DFT results

DFT-HSE06 run on Ag2CuS4Sb (space group I-42m) finished: computed energy gap = 0.7 eV
DFT-r2SCAN run on B3Co10Fe (space group Fm-3m) finished: computed energy gap = 0.0 eV
DFT-r2SCAN run on MgRhZn6 (space group P6/mmm) finished: computed energy gap = 0.0 eV
DFT-HSE06 run on YAG (Al5O12Y3) (space group Ia-3d) finished: computed energy gap = 6.3 eV [experiment: band gap 8.0 eV]
DFT-r2SCAN run on Mo4Ti2V3 (space group P-3m1) finished: computed energy gap = 0.0 eV
PBEsol+SOC run on RhTiZn6 (space group Fm-3m) finished: computed energy gap = 0.0 eV
DFT-HSE06 run on Y2OS2 (space group P21/c) finished: computed energy gap = 3.6 eV
B3LYP run on Cs4GeP4Se12 (space group Pca21) (remark: it relaxed far from the starting structure) finished: computed energy gap = 2.7 eV [experiment: Cs4GeP4Se12 (orthorhombic): band gap 2.0 eV]
DFT-HSE06 run on pyrite-type PtSb2 finished: computed energy gap = 0.1 eV [experiment: band gap 0.11 eV (10 K)]
sX-LDA run on Br6Mo (space group R-3), at p = 8 GPa finished: computed energy gap = 0.0 eV
DFT-PBEsol run on C3N3Ti5W (space group P4mm), lattice fixed to that of HfTi5C3N3 finished: computed energy gap = 0.0 eV
WC run on FeP4Ru (space group P2/m), under biaxial strain of +2% in the (001) plane finished: computed energy gap = 0.2 eV
HISS run on AgGaO4Zn2 (space group I-42m) finished: computed energy gap = 2.5 eV
DFT-HSE06 run on KSc(C2O4)2·2H2O (space group P6222) finished: computed energy gap = 5.1 eV
G0W0 with spin-orbit coupling run on I8Li7 (space group C2) finished: computed energy gap = 3.9 eV
DFT-HSE06 run on NixMg1−xTiO3 (x = 0.25) (space group R-3), random substitutional alloy finished: computed energy gap = 4.5 eV
PBEsol+D3 run on rhombohedral S (space group R-3) finished: computed energy gap = 2.2 eV [experiment: S (orthorhombic, Fddd): band gap 2.6 eV]
DFT-r2SCAN run on CoRu2W (space group Cmcm) finished: computed energy gap = 0.0 eV
DFT-HSE06 run on I6InK2Rb3 (space group C2/m) finished: computed energy gap = 3.7 eV
HISS+SOC run on AgAsCs2 (space group Cmcm) finished: computed energy gap = 1.8 eV
DFT-HSE06 run on Br4Cl2Tl2W (space group C2/m) finished: computed energy gap = 1.1 eV
DFT-HSE06 run on C2Hf3Sn2Ti (space group P3m1) finished: computed energy gap = 0.0 eV
DFT-PBEsol run on AuKO8S2 (space group P-1) finished: computed energy gap = 1.9 eV
DFT-HSE06 run on Na4LiBr5 (space group C2/m) finished: computed energy gap = 5.6 eV
DFT-HSE06 run on AgCrS4Tl2 (space group C2/c) finished: computed energy gap = 0.2 eV
DFT (LDA) run on ReS4W (space group R3m) finished: computed energy gap = 0.0 eV
DFT-HSE06 run on Re4Te3S5 (space group R3m) finished: computed energy gap = 0.6 eV
DFT-HSE06 run on BaPdIO6 (space group C2) finished: computed energy gap = 2.4 eV
r2SCAN+SOC run on As2B3InSb2 (space group P-4m2), lattice fixed to that of InB3P2Sb2 finished: computed energy gap = 0.0 eV
r2SCAN+rVV10 run on TlAgCd2Se4 (space group Cm) finished: computed energy gap = 0.0 eV
r2SCAN+rVV10 run on As3In4Li (space group R-3m) finished: computed energy gap = 0.0 eV
r2SCAN+rVV10 run on GeScTe4 (space group Cmc21), at p = 1.5 GPa finished: computed energy gap = 0.0 eV